Q: What volume of the unit cell has been measured for BeH8N2F4 (Pna21, 120 atoms per cell, 163 K, diffraction)?
A: 919.3 Å³.